Within PET-OMAD-S (machine-learned potential), GaCu2Ti in Fm-3m, cubic is found to have a cell volume per atom of 13.1 Å³/atom.
Within PBEsol, InGaBP3 in P3m1, trigonal is found to have a cell volume per atom of 18.8 Å³/atom.
Within MACE-MPA-0 (machine-learned potential), Zr2MnCoSe2 in R3m (-1% biaxial strain in the (0001) plane) is found to have a cell volume per atom of 17.0 Å³/atom.
YB6 in Pm-3m, cubic (at 7.5 gigapascals) was studied in PBEsol, where its cell volume per atom equals 9.3 Å³/atom.
Within r2SCAN, Rh3CoS8 in R-3, rhombohedral is found to have a cell volume per atom of 15.4 Å³/atom.
Within r2SCAN, AlLaSi in P-6m2, hexagonal is found to have a cell volume per atom of 23.1 Å³/atom.
Within r2SCAN, VFeF6 in R-3, rhombohedral is found to have a cell volume per atom of 12.6 Å³/atom.
GaTaO4 in P21 was studied in r2SCAN+rVV10, where its cell volume per atom equals 10.2 Å³/atom.
Within r2SCAN, Ir4BaB4 in P42/n, tetragonal is found to have a cell volume per atom of 13.4 Å³/atom.
In the lab, unstrained Ti (P63/mmc) shows a volume of 17.66 Å³/atom (diffraction). Within r2SCAN, Ti in Fm-3m, cubic (ε_biax = +1.6% in the (111) plane) is found to have a cell volume per atom of 17.7 Å³/atom.
Within PET-OMAD-S (machine-learned potential), Co2ZrSi2 in I4/mmm (at 20 GPa) is found to have a cell volume per atom of 12.0 Å³/atom.
Within r2SCAN, TiFe3S4 in P-43m, cubic is found to have a cell volume per atom of 20.6 Å³/atom.
In3IBr2 in Cmcm, orthorhombic was studied in r2SCAN+rVV10, where its cell volume per atom equals 32.8 Å³/atom.
CdPb2TeO6 in P21/c, monoclinic was studied in r2SCAN, where its cell volume per atom equals 14.2 Å³/atom.
In experiments on C (P63/mmc), the volume is 8.82 Å³/atom (diffraction). Within GFN1-xTB (tight binding), graphite (C) in P63/mmc, hexagonal is found to have a cell volume per atom of 8.5 Å³/atom.
Within r2SCAN, PdFeNaF6 in P312, trigonal is found to have a cell volume per atom of 13.5 Å³/atom.
In experiments on RbO3I (Pm-3m), the volume is 18.47 Å³/atom (diffraction). RbO3I in R3m, rhombohedral was studied in r2SCAN, where its cell volume per atom equals 18.6 Å³/atom.
Experiment gives NiS2 (Pa-3) a volume of 15.32 Å³/atom (295 K, diffraction). Within r2SCAN+rVV10, pyrite-type NiS2 in Pa-3, cubic (nonmagnetic calculation) is found to have a cell volume per atom of 14.4 Å³/atom.
Within HSE06, MgSrAsH in P3m1, trigonal is found to have a cell volume per atom of 20.3 Å³/atom.
Within PBEsol, cubic perovskite CdCsF3 in Pm-3m, cubic (ε_biax = +2% in the (001) plane) is found to have a cell volume per atom of 18.3 Å³/atom.
Within PET-MAD-S 1.6+D3(BJ) (machine-learned potential), CdZnMg2Te4 in P-4m2, tetragonal ((3+3) SL) is found to have a cell volume per atom of 32.0 Å³/atom.
Mo3Ta in P4/mmm, tetragonal was studied in r2SCAN, where its cell volume per atom equals 16.1 Å³/atom.
Zn2CdHg3Te6 in Cm was studied in MACE-MPA-0 (machine-learned potential), where its cell volume per atom equals 34.4 Å³/atom.
Measurements on CuTi (P4/nmm) at ambient pressure find a volume of 14.22 Å³/atom (diffraction). gamma-CuTi in P4/nmm, tetragonal (at 3 gigapascals) was studied in EAM (force field), where its cell volume per atom equals 14.5 Å³/atom.